As measured, unstrained HfSe2 (CdI2-type layered hexagonal, P-3m1) has a band gap of 1.22 eV (single crystal, 300 K, optical absorption). PBE0 predicts that CdI2-type hafnium diselenide (-2.4% strain applied along the [11-20] axis) has a calculated E_gap of 1.66 eV.
r2SCAN predicts that CrVP2 [Pmc2_1] has a calculated E_gap of 0.00 eV.
HSE06 gives NbOBr3 (niobium oxytribromide) [P-42_1m] a calculated E_gap of 2.97 eV.
HISS+SOC gives the (010) BaPt2GeBi surface [P2_1/m] (9.3 Å thick film) a calculated E_gap of 0.00 eV.
DD-RSH-CAM with spin-orbit coupling gives ZrAcO2N [Pnma] a calculated E_gap of 2.90 eV.
r²SCAN+rVV10 predicts that RhSe4 [P2_1/c] has a calculated E_gap of 0.00 eV.
PBEsol predicts that Nb3KCs2O9 [P3m1] has a calculated E_gap of 2.69 eV.
HSE06 gives AlCuMg2Se4 [I-42m] ((100) plane strained biaxially by +3%) a calculated E_gap of 2.60 eV.
HSE06 predicts that PbBaTe2 [R-3m] (cell parameters taken from BaCaTe2) has a calculated E_gap of 2.24 eV.
In experiments on FeS (P-62c), the band gap is 0.1 eV (p-type). HSEsol predicts that FeS (iron(II) sulfide) [P6_3/mmc] (remark: doubtful) has a calculated E_gap of 0.65 eV.
In experiments on V4O7 (P-1), the band gap is 0.15 eV. TASK predicts that V4O7 (tetravanadium heptoxide) [P-1] (r2SCAN+U relaxed structure) has a calculated E_gap of 0.00 eV.
HSE06 predicts that YSeO [Cmce] (cell parameters taken from YSO) has a calculated E_gap of 0.87 eV.
HSE06 predicts that Cu4Li2Rb6Te3S3 [Amm2] has a calculated E_gap of 2.60 eV.
HSE06 predicts that PdNiAg2O4 [P2/m] has a calculated E_gap of 0.74 eV.
G0W0 from HSE06 with spin-orbit coupling gives CdInAsS [R3m] (start: HSE06) a calculated E_gap of 1.06 eV.
HSE06 gives C4H4O2N2 [P-1] a calculated E_gap of 3.39 eV.